Within r2SCAN+rVV10, Ti$_2$CSb$_2$ [R$\bar{3}$m, no. 166] is found to have an average volume per atom of 18 Å^3/atom.
NaNbS$_2$ [R3m, no. 160] was studied in r2SCAN+rVV10, where its average volume per atom equals 18 Å^3/atom. Experimentally, NaNbS2 (P63/mmc) has a volume of 17.81 Å³/atom (diffraction).
Within r2SCAN, NaH [Fm-3m] is found to have an average volume per atom of 14 Å^3/atom. As measured, it has a volume of 14.53 Å³/atom (diffraction).
Within PBEsol, B2 rubidium iodide is found to have an average volume per atom of 41 Å^3/atom. When RbI (Fm-3m) is measured, the volume is 49.21 Å³/atom (diffraction).
Within PBE, clausthalite (lead monoselenide) (biaxially strained by +2.25% in the (001) plane) is found to have an average volume per atom of 32 Å^3/atom. Experimentally, unstrained PbSe (Fm-3m) has a volume of 28.67 Å³/atom (298 K, diffraction).
diplatinum silicide [I4/mmm, no. 139] (at p = 5 GPa) was studied in LDA, where its average volume per atom equals 15 Å^3/atom. In the lab, Pt2Si (I4/mmm) at ambient pressure shows a volume of 15.49 Å³/atom (diffraction).
Within r2SCAN, Pt$_2$AgCd$_7$ [R$\bar{3}$m, no. 166] is found to have an average volume per atom of 24 Å^3/atom.
LuNiBC [P4/nmm, no. 129] was studied in PBEsol, where its average volume per atom equals 11 Å^3/atom.
Within r2SCAN, hexagonal diamond Si [P63/mmc] (+1% uniaxial strain along [11-20]) is found to have an average volume per atom of 20 Å^3/atom. In the lab, unstrained Si (Fd-3m) shows a volume of 20.02 Å³/atom (300 K, diffraction).
NaMgAlF$_6$ [P$\bar{6}$c2, no. 188] was studied in r2SCAN, where its average volume per atom equals 12 Å^3/atom.
Tl$_2$PtS$_2$ [Pbam, no. 55] was studied in r2SCAN+rVV10, where its average volume per atom equals 24 Å^3/atom.
ThRu [Pm$\bar{3}$m, no. 221] was studied in r2SCAN+rVV10, where its average volume per atom equals 22 Å^3/atom.
PbInF7 [P21/c] was studied in r2SCAN+rVV10, where its average volume per atom equals 13 Å^3/atom.
K$_2$CdSnS$_4$ [I$\bar{4}$, no. 82] was studied in r2SCAN, where its average volume per atom equals 29 Å^3/atom.
Co$_6$H [P$\bar{3}$m1, no. 164] was studied in r2SCAN, where its average volume per atom equals 10 Å^3/atom.
Within r2SCAN, Li2IrSb [F-43m] is found to have an average volume per atom of 15 Å^3/atom.
Within PW91, AlB2N3 [I-4m2] is found to have an average volume per atom of 7 Å^3/atom.
Within r2SCAN, Li7Ir2Pb [Cmmm] is found to have an average volume per atom of 16 Å^3/atom.
Sc$_2$Zr$_3$S$_7$ [C2/m, no. 12] was studied in PBEsol, where its average volume per atom equals 20 Å^3/atom.
Within r2SCAN, LuTaW$_2$B$_8$ [P6/mmm, no. 191] is found to have an average volume per atom of 9 Å^3/atom.
hexagonal lanthanum oxysulphide was studied in rSCAN, where its average volume per atom equals 20 Å^3/atom. In the lab, it shows a volume of 19.70 Å³/atom (diffraction).
Within r2SCAN, BaAcScHfO6 [P1] is found to have an average volume per atom of 14 Å^3/atom.
Within r2SCAN+rVV10, palladium(IV) chloride [Cmmm, no. 65] is found to have an average volume per atom of 22 Å^3/atom.
Within PBEsol, strontium sulphite [P2$_1$/m, no. 11] is found to have an average volume per atom of 14 Å^3/atom.